Computed values

La2MoTe3O12 [Pnma] was studied in r²SCAN, where its ∂Eg/∂p equals -7.2 meV/GPa, its theoretical dE_g/d ln V equals 0.37 eV, its theoretical rate of change of the minimum vertical gap with the natural logarithm of volume equals 0.18 eV and its bulk modulus under hydrostatic loading equals 51.6 GPa. C14H8Cd3N10S6 [P-1] was studied in r²SCAN+rVV10, where its ∂Eg/∂p equals -90.9 meV/GPa, its theoretical dE_g/d ln V equals 1.36 eV, its theoretical rate of change of the minimum vertical gap with the natural logarithm of volume equals 1.44 eV and its bulk modulus under hydrostatic loading equals 15.0 GPa. orthorhombic ZnSnN2 [Pna21] was studied in r²SCAN, where its ∂Eg/∂p equals 16.9 meV/GPa, its theoretical dE_g/d ln V equals -2.56 eV, its theoretical rate of change of the minimum vertical gap with the natural logarithm of volume equals -2.56 eV and its bulk modulus under hydrostatic loading equals 151 GPa. Ca2CuScO3Se [P4/nmm] was studied in r²SCAN, where its ∂Eg/∂p equals 68.8 meV/GPa, its theoretical dE_g/d ln V equals -6.63 eV, its theoretical rate of change of the minimum vertical gap with the natural logarithm of volume equals -6.63 eV and its bulk modulus under hydrostatic loading equals 96.3 GPa. As measured, MnCr2O4 (Fd-3m) has a bulk modulus of 199.2 GPa (powder, synchrotron XRD in diamond-anvil cell to 9 GPa). Within r²SCAN+U, MnCr2O4 [Fd-3m] is found to have a ∂Eg/∂p of -2.9 meV/GPa, a theoretical dE_g/d ln V of 0.55 eV, a logarithmic volume derivative of the magnetic moment of 0.23 and a bulk modulus under hydrostatic loading of 187 GPa. Within r²SCAN, HoScS3 [Pnma] (remark: 4f levels left out) is found to have a ∂Eg/∂p of -28.9 meV/GPa, a theoretical dE_g/d ln V of 2.30 eV, a theoretical rate of change of the minimum vertical gap with the natural logarithm of volume of 1.02 eV and a bulk modulus under hydrostatic loading of 79.3 GPa. Within r²SCAN+rVV10, C11H18EuI2N4O3 [P-1] is found to have a ∂Eg/∂p of -18.4 meV/GPa, a theoretical dE_g/d ln V of 0.26 eV, a theoretical rate of change of the minimum vertical gap with the natural logarithm of volume of 0.24 eV, a logarithmic volume derivative of the magnetic moment of 0.00 and a bulk modulus under hydrostatic loading of 14.1 GPa. Ba2SrTeO6 [R-3] was studied in r²SCAN, where its ∂Eg/∂p equals 80.6 meV/GPa, its theoretical dE_g/d ln V equals -8.80 eV, its theoretical rate of change of the minimum vertical gap with the natural logarithm of volume equals -8.96 eV and its bulk modulus under hydrostatic loading equals 109 GPa. Within r²SCAN, Ba5Ho8Zn4O21 [I4/m] (remark: 4f levels left out) is found to have a ∂Eg/∂p of 0.4 meV/GPa, a theoretical dE_g/d ln V of -0.06 eV, a theoretical rate of change of the minimum vertical gap with the natural logarithm of volume of -0.20 eV and a bulk modulus under hydrostatic loading of 135 GPa. Mg2TeSe [P4/mmm] was studied in r²SCAN, where its ∂Eg/∂p equals 15.2 meV/GPa, its theoretical dE_g/d ln V equals -0.86 eV, its theoretical rate of change of the minimum vertical gap with the natural logarithm of volume equals -1.14 eV and its bulk modulus under hydrostatic loading equals 56.7 GPa. Tl2Te3 (dithallium tritelluride) [C2/c] was studied in r²SCAN+rVV10, where its ∂Eg/∂p equals -145 meV/GPa, its theoretical dE_g/d ln V equals 3.71 eV, its theoretical rate of change of the minimum vertical gap with the natural logarithm of volume equals 1.54 eV and its bulk modulus under hydrostatic loading equals 25.6 GPa. Within r²SCAN, IrPS [Pca21] is found to have a ∂Eg/∂p of -7.0 meV/GPa, a theoretical dE_g/d ln V of 1.41 eV, a theoretical rate of change of the minimum vertical gap with the natural logarithm of volume of -2.49 eV and a bulk modulus under hydrostatic loading of 201 GPa. Within r²SCAN+rVV10, Cs4InBr5 [I4] is found to have a ∂Eg/∂p of -97.5 meV/GPa, a theoretical dE_g/d ln V of 1.18 eV, a theoretical rate of change of the minimum vertical gap with the natural logarithm of volume of 1.00 eV and a bulk modulus under hydrostatic loading of 12.1 GPa. Within r²SCAN+rVV10, Zr2TiS6 [C2/m] is found to have a ∂Eg/∂p of -132 meV/GPa, a theoretical dE_g/d ln V of 3.98 eV, a theoretical rate of change of the minimum vertical gap with the natural logarithm of volume of 3.78 eV and a bulk modulus under hydrostatic loading of 30.2 GPa. CaLa2B10O19 [C2] was studied in r²SCAN, where its ∂Eg/∂p equals 60.6 meV/GPa, its theoretical dE_g/d ln V equals -6.83 eV, its theoretical rate of change of the minimum vertical gap with the natural logarithm of volume equals -6.65 eV and its bulk modulus under hydrostatic loading equals 113 GPa. Measurements on Fe3O4 (magnetite, Fd-3m) find a bulk modulus of 185.7 GPa (298 K). Within r²SCAN+U, Fe3O4 (ferroferric oxide) [Imma] is found to have a ∂Eg/∂p of -11.7 meV/GPa, a theoretical dE_g/d ln V of 2.22 eV, a theoretical rate of change of the minimum vertical gap with the natural logarithm of volume of 1.98 eV, a logarithmic volume derivative of the magnetic moment of 0.13 and a bulk modulus under hydrostatic loading of 189 GPa.